First-principles data

r²SCAN run on La₂Rh₄CuSn₃ (P-4m2) finished: La 5d projected DOS at the Fermi level (states/eV per La atom) = 0.60, La 4f projected DOS at the Fermi level (states/eV per La atom) = 0.084, Rh 4d projected DOS at the Fermi level (states/eV per Rh atom) = 0.44, Cu 3d projected DOS at the Fermi level (states/eV per Cu atom) = 0.15, Sn 5s projected DOS at the Fermi level (states/eV per Sn atom) = 0.054, Sn 5p projected DOS at the Fermi level (states/eV per Sn atom) = 0.39
r²SCAN run on Ca₂MgAuN (P4/mmm) finished: Ca 3d projected DOS at the Fermi level (states/eV per Ca atom) = 0.46, Au 5d projected DOS at the Fermi level (states/eV per Au atom) = 0.026, N 2p projected DOS at the Fermi level (states/eV per N atom) = 0.19
HSE run on Ti₆NbMoCu₄ (Pmmm), superlattice with 1/1 periodicity (remark: doubtful: it includes the strain energy of another functional's geometry) finished: heat of formation = 0.0 eV/atom
r²SCAN run on NiAu₆Zn (P4/mmm) finished: shear modulus = 26.9 GPa, E = 76.2 GPa, Poisson's coefficient ν = 0.42, crystallographic density Dx = 16.7 g/cm3, bulk modulus of elasticity = 155 GPa, universal anisotropy = 0.64
Meep, on r2SCAN with the gap of HSE06 run on cooperite (platinous sulfide) finished: wire-grid PER at 193 nm = 33.2 dB, WGP transmittance at 193 nm = 28 %
r2SCAN+rVV10 run on fcc Au(111) on tetragonal CuAlSe₂(103) (remark: this method failed a lab check: work of separation) finished: work of separation = 1.03 J m⁻²
r2SCAN+rVV10 with HSE06 band edges run on W₂SeS₃ (Pm), fluorine substitutional on selenium finished: ZPL for capture of a valence-band hole (initial charge state 0) = 0.78 eV, relaxation energy for hole capture in charge state 0 = 0.45 eV, average phonon energy for hole capture in charge state 0 = 23 meV, lower bound on the Huang–Rhys factor S for hole capture in charge state 0 = 19.4, ΔEb (classical, nonradiative hole capture, q = 0) = 0.06 eV
HSE06 + spin-orbit coupling run on RhAsSe (P213) finished: intrinsic σ/τ at 900 K = 0.0033 ×10¹⁸ per Ω m s
r2SCAN+U+rVV10 run on Mn5SnO12 (C2/m) finished: hydrostatic pressure coefficient of the energy gap = -30.1 meV/GPa, calculated band gap volume deformation potential = 1.34 eV, log-log slope of magnetic moment versus volume = 0.11, bulk modulus of elasticity = 44.5 GPa
r2SCAN+rVV10 with HSE06 band edges run on Bi2TeS2 (R3m), F on S's site, site 3a at 0 0 0.83, in the growth that favours it most finished: formation energy at the VBM for charge state +1 = -0.37 eV, formation energy at the VBM for charge state 0 = 0.79 eV
r²SCAN run on WC (I41md) finished: volume = 10 Å³/atom [experiment: WC (P-6m2): volume 10.38 Å³/atom (diffraction)]
r2SCAN + spin-orbit coupling run on Rb₂TlRhF₆ (Fm-3m) finished: depth of the split-off band below the valence-band maximum = 0.24 eV, spin-splitting energy ΔE (VB) = 0.00 meV, valence-band linear Rashba/Dresselhaus spin-splitting coefficient = 0.00 eV Å, spin-splitting energy ΔE (CB) = 0.00 meV, coefficient α of the linear-in-k spin splitting in the conduction band = 0.00 eV Å
r²SCAN run on polar Dion–Jacobson phase CsNdNb₂O₇ (remark: signs depend on the cell's orientation) finished: d15 = 0.7 pC/N, d24 = 21.3 pC/N, d31 = -2.5 pC/N, d32 = -2.4 pC/N, d33 = 9.0 pC/N
r2SCAN+rVV10 run on La₈P₃OTe₄ (R-3m) finished: La 5d projected DOS at the Fermi level (states/eV per La atom) = 0.66, La 4f projected DOS at the Fermi level (states/eV per La atom) = 0.098, P 3p projected DOS at the Fermi level (states/eV per P atom) = 0.058, O 2p projected DOS at the Fermi level (states/eV per O atom) = 0.033, Te 5s projected DOS at the Fermi level (states/eV per Te atom) = 0.002, Te 5p projected DOS at the Fermi level (states/eV per Te atom) = 0.072
r2SCAN + spin-orbit coupling run on AgZnF₃ (R-3c), valence-band holes (remark: The holes are so heavy that they may hop rather than move in bands, which the calculation assumes) finished: max. power factor/τ (T = 300 K) = 16 ×10¹⁰ W/(m K² s), max. power factor/τ (T = 600 K) = 14 ×10¹⁰ W/(m K² s), max. power factor/τ (T = 900 K) = 13 ×10¹⁰ W/(m K² s)
r2SCAN with HSE06 band edges run on K₃ErSi₃O₈(OH)₂ (Pnma), erbium-on-potassium antisite defect, 4c position, (x, y, z) = (0.13, 0.25, 0.08) (remark: further charges may be stable) finished: ZPL for capture of a valence-band hole (initial charge state +1) = 5.25 eV, average phonon energy for hole capture in charge state +1 = 67 meV, PL band maximum ħω_max for radiative capture of a VBM hole in charge state +1 = 3.84 eV, emission FWHM at room temperature for hole capture in charge state +1 = 0.78 eV